ScNi intermetallic in Pnma, No. 62
functional: r2SCAN meta-GGA
average volume per atom: 16.3 A^3/atom
experimental value: ScNi (Pm-3m): volume = 15.94 Å³/atom (diffraction)

A15 Zr3Sn in Pm-3n
functional: r2SCAN, for the best-conducting or the mean polarisation
remark: above a zero of ε1 at 2.60 eV that is too damped to count
energy of the lowest-lying plasmon mode for the most conducting or the mean polarization: 16.03 eV